Within r2SCAN+rVV10 with HSE06 band edges, trigonal MgI2 (0001) on an orthorhombic Ag2BaSnS4 (100) substrate is found to have a barrier height for holes going from MgI2 to Ag2BaSnS4 of -1.60 eV and a barrier height for electrons going from Ag2BaSnS4 to MgI2 of 1.22 eV. CuGeF5 (Immm) was studied in DFT (r2SCAN), where its calculated density equals 4.19 g/cm3. Within DFT (r2SCAN), Ni3Co3S8 (R-3m) is found to have an average QTAIM charge of Ni of 0.76 e, an average QTAIM charge of Co of 0.81 e and an average QTAIM charge of S of -0.59 e. intermetallic Sc2MnRu3 (P-3m1) was studied in PET-OMat-S (machine-learned potential), where its isotropic shear modulus μ (Hill approximation) equals 70.12 GPa, its Young's modulus (Voigt–Reuss–Hill average) equals 182.9 GPa, its single-crystal elastic constant C11 equals 252.1 GPa, its single-crystal elastic constant C12 equals 110.7 GPa, its single-crystal elastic constant C13 equals 109.7 GPa and its single-crystal elastic constant C33 equals 236.1 GPa. Within r2SCAN+rVV10, cesium lead bromide (Cs6PbBr8) (R-3) is found to have a formation energy from the elements of -1.84 eV per atom. Within r2SCAN+rVV10 shifted to the HSE06 gap, rock salt lithium iodide is found to have a refractive index extrapolated to infinite wavelength of 2.03, an electronic contribution to the dielectric constant of 4.11, an index of refraction at 589 nm of 2.09, an Abbe's number of 25, a direct absorption onset at α = 1 μm⁻¹ of 5.41 eV and a calculated E_onset − Eg of 0.10 eV. As measured, it has a refractive index of 1.96 (298 K, Eu-activated) and an electronic permittivity of 3.8 (tabulated). Within HSE06+D3, C6H6S6 (P21/c) (at 6 GPa) is found to have a calculated minimum direct energy gap of 3.275 eV. Within DFT (r2SCAN), intermetallic Cs2Mg5Sn3 (I4/mmm) is found to have a reflection dip wavelength λ_dip of 440 nm and a reflectance at the local minimum of the reflection spectrum of 53 %. intermetallic Mg3AgIn12 (P4/mmm) was studied in DFT (r2SCAN), where its D(EF) equals 0.40 per eV per atom. intermetallic YZr2Sn (Cmcm) was studied in DFT (r2SCAN), where its absorption cross section per unit volume of a small sphere in water from 400 to 700 nm equals 16 μm²/μm³ and its absorption cross section per unit volume of a small sphere in water from 700 to 1350 nm equals 5.1 μm²/μm³. Within DFT (r2SCAN), intermetallic Fe2IrPt (I4/mmm) is found to have a CIE 1976 lightness of 86, a redness (a*) of -1, a colour coordinate b* of 0.00 and a C*ab of 1. Within DFT (r2SCAN), magnesium copper arsenide (MgCuAs) (Pnma) is found to have a ratio of bulk modulus to shear modulus of 2.13, a vl of 5.05 km/s, a sound velocity vT (shear mode) of 2.71 km/s, an average elastic wave velocity vm of 3.03 km/s, a Debye temperature of 356 K and a lower limit of lattice thermal conductivity of 0.91 W/(m K).